DFT results

Formula, Space group, System, lab value, Method, Remark, Formation energy per atom [eV/atom]
TiBr4, Pa-3, -, formation enthalpy = -616.7 kJ/mol (298 K), r2SCAN meta-GGA, -, -1.38
MgAg₂Ga₂, "R3̄m, no. 166", -, -, r2SCAN meta-GGA, -, 0.00
MnCo₄Ru₂B₅, "P3̄m1, no. 164", -, -, r2SCAN meta-GGA, -, -0.03
HfWN₂, "P4/mmm, no. 123", no spin, -, r2SCAN meta-GGA, -, -0.83
Cs₃BS₃, "P6₃/m, no. 176", -, -, r²SCAN+D3(BJ), -, -1.26
LiUO₂(PO₄)·4H₂O, "P4/n, no. 85", -, -, r²SCAN+rVV10, -, -1.86
chalcopyrite AgAlS2, I-42d, -, -, r2SCAN meta-GGA, -, -0.91
Hf2TaN2, R3m, -, -, TPSS, doubtful: it includes the strain energy of another functional's geometry, -1.17
Au₂CuAl, "P4/mmm, no. 123", -, -, r²SCAN-L, -, -0.18
UFe₄C₄, "I4/m, no. 87", -, -, r2SCAN meta-GGA, doubtful, 0.07
MgF2, P-62m, -, "MgF2 (P42/mnm): formation enthalpy = -1124 kJ/mol, or -3.884 eV/atom (298 K, experimental value from the JANAF tables)", r2SCAN meta-GGA, -, -3.59
Pt2Cu13, P-1, -, -, SG4, doubtful: it includes the strain energy of another functional's geometry, -0.06
NH₃, "P2₁3, no. 198", -, -, r²SCAN+rVV10, -, -0.36
BaRhF₅, "P2₁2₁2₁, no. 19", -, -, r2SCAN meta-GGA, -, -2.91
RhCu2Al2, Cm, -, -, DFT (PBEsol), -, -0.46
LaZrOSe2, C2/m, -, -, r2SCAN meta-GGA, -, -2.48
Hf₂TiBi, "Cmcm, no. 63", -, -, PET-MAD-S 1.6 (machine-learned potential), -, -0.11
C9H20Cl4N4O2Si, P21, -, -, r²SCAN+rVV10, -, -0.28
Ba₂TiRuO₆, "P4/mmm, no. 123", -, -, r2SCAN meta-GGA, -, -2.70
PrFe4P12, Im-3, -, -, r²SCANh, -, -0.45
Rb₂As₃, "Fmmm, no. 69", -, -, r²SCAN+rVV10, -, -0.54
CuAgZn₄, "P4/mmm, no. 123", -, -, r2SCAN meta-GGA, -, -0.05
ScRh₃O₆, "P2₁/c, no. 14", no spin, -, r2SCAN meta-GGA, -, -1.62
spinel Er₂CdS₄, -, -, -, revPBE, -, -1.65